Calculated properties

compound, space group, case, experiment, functional, remark, result
Ti3Zn3N, Fd-3m, -, -, r²SCAN, -, states at the Fermi level per eV per atom of its element (Ti 3d) 1.18; states at the Fermi level per eV per atom of its element (Zn 3d) 0.019; states at the Fermi level per eV per atom of its element (N 2p) 0.061
vaterite-type yttrium borate, C2/c, -, -, r²SCAN, -, shear modulus 102 GPa; Young's modulus 257 GPa
ZrSn2S2Se4, P3m1, "Bi substitutional on Sn (Bi_{Sn}) (next to 3 S and 3 Se), sublattice concentration 1/8", -, LDA, doubtful, net spin moment of the cell 0.322 μB; largest spin moment on one atom 0.031 μB
ZrB12 on a GaN(000-1) substrate, -, -, -, r2SCAN with HSE06 band edges, this method failed its lab check, electron barrier -0.05 eV; hole barrier 3.20 eV
Ca8La, I4/mmm, -, -, r²SCAN, -, log moment slope with log volume 0.47; hydrostatic bulk modulus 18.6 GPa
RbKNaSb, F-43m, "(110) slab, 11.5 Å thick film", -, WC, -, surface energy 0.34 J/m2
Ga2SbSe, P4/mmm, -, -, GGA-PBEsol, -, lowest optical phonon at the zone centre (negative if imaginary) -58.76 cm⁻¹
B1 gallium(III) nitride, -, -, "GaN (P63mc): refractive index = 2.33; GaN (wurtzite, P63mc): electronic permittivity = 5.4", HSE, -, electronic permittivity 6.93; refractive index 2.63; birefringence 0.000; reflectance below the gap 0.202; electronic polarisability 2.97 Å³ per formula unit
beta-zinc diphosphide, -, "Au substitutional on P (Au_{P}) (site 4 of 4), sublattice concentration 1/16", -, SevenNet-l3i5 (machine-learned potential), -, substitution energy 0.93 eV
digallium triselenide, Pnma, -, Ga2Se3 (Cc): volume = 24.56 Å³/atom (diffraction), rVV10, -, volume 26.7 Å³/atom
ZrMoGa3, C2/m, -, -, GGA-PBEsol, -, net magnetic moment 0.00 μB/atom
scandium zirconate, P-1, "temperature: 300, mass of: Sc, mass: 91.2", -, "Boltzmann equation in the hybrid HSE06, with Sc's mass set to 91.2", -, "mean lattice thermal conductivity at 300 K by the Boltzmann equation in HSE06, with one element's mass changed 3.25 W/(m K); lattice thermal conductivity in its best direction at 300 K by the Boltzmann equation in HSE06, with one element's mass changed 3.87 W/(m K); lattice thermal conductivity in its worst direction at 300 K by the Boltzmann equation in HSE06, with one element's mass changed 2.84 W/(m K); ratio of the best direction's lattice thermal conductivity to the worst's at 300 K by the Boltzmann equation in HSE06, with one element's mass changed 1.37; mean lattice thermal conductivity with one isotope of each element at 300 K by the Boltzmann equation in HSE06, with one element's mass changed 3.25 W/(m K); mean width of the phonons, as a share of their frequency, at 300 K by the Boltzmann equation in HSE06, with one element's mass changed 3.68 %"
Ba3BiAs, Cmmm, -, -, HSE, -, calculated band gap 0.12 eV
Y2NiPt, Pmn21, -, -, r²SCAN, -, formation energy -0.87 eV/atom
Pt12In3Sn, P4/mmm, 119Sn Mössbauer parameters, -, r²SCAN, -, isomer shift against CaSnO3 or SnO2 (Sn) 1.45 mm/s; quadrupole splitting (Sn) -0.02 mm/s
SrLaAgIn, F-43m, -, -, r²SCAN, -, volume 30.4 Å³/atom
BeTe, F-43m, Cu on Be's site, -, r2SCAN with HSE06 band edges, -, unpaired electrons (charge 0) 1; unpaired electrons (charge -1) 0.00
Sc3CuAl3Si2, P-62m, -, -, r²SCAN, -, shear modulus 73.6 GPa; Young's modulus 179 GPa; Poisson ratio 0.22; density 3.70 g/cm³; hydrostatic bulk modulus 107 GPa; universal anisotropy index 0.23
Sc2CoAl, P4/mmm, on the lattice of Sc2CoIn, -, LDA, -, calculated band gap 0.00 eV
Na3Sc(BO3)2, P21/c, 300 K, -, r²SCAN, -, median speed (heat carriers along the worst direction) 1.4 km/s
P-6m2 GaSe(0001) on P21/m PbTi3O7(001), -, -, -, r2SCAN+rVV10, -, work of separation 0.451 J/m²; shortest distance across 2.92 Å; interface dipole -0.682 eV
KAgSO4, P63, -, -, r²SCAN, -, nearest neighbours (S–O) 1.47 Å; nearest neighbours (Ag–O) 2.32 Å; nearest neighbours (K–O) 2.82 Å
CrZrSbO6, P42nm, 121Sb Mössbauer parameters, -, r²SCAN, -, isomer shift against InSb (Sb) 8.12 mm/s; quadrupole coupling (Sb) 2.01 mm/s; field gradient Vzz (Sb) -4.59 ×10²¹ V/m²; field gradient's asymmetry (Sb) 0.08
Ni15InSi8O32, Cm, -, -, r2SCAN+U, the magnetic order is undecided, largest atomic moment 1.71 μB; magnetisation 0.00 T
Cr4ZnGaC2, P-6m2, -, -, r2SCAN+rVV10, -, bulk modulus 164 GPa
Ca2Rh, Fm-3m, "(111) slab, 15.7 Å thick film", -, r²SCAN, -, density of states within about 0.2 eV of the Fermi level 0.812 states/eV per atom
Cs2Lu7CCl18, R-3, -, -, r2SCAN+rVV10, has imaginary modes, most imaginary phonon frequency -79 cm-1
ZnSe(100) [F-43m]/Ag2ZnSnS4(001) [I-42m] heterointerface, -, -, -, r2SCAN+rVV10 with HSE06 band edges, -, valence offset (film less substrate) 0.929 eV; conduction offset (film less substrate) 1.95 eV
Ca3Cu2Si3, Cmcm, -, -, r²SCAN, -, bulk modulus 60 GPa
MnNbO4, P-1, -, -, r²SCAN, -, formation energy -2.56 eV/atom
BaSrPb4O6, Amm2, -, -, DSH, -, calculated band gap 2.62 eV
MgSiAsP, I212121, vacant Si site (Va_{Si}), -, HSE, further charges may be stable, transition level above valence band (+2/+1) 0.70 eV; transition level below conduction band (+2/+1) 1.19 eV; transition level above valence band (+1/0) 0.72 eV; transition level below conduction band (+1/0) 1.17 eV; transition level above valence band (0/-2) 1.84 eV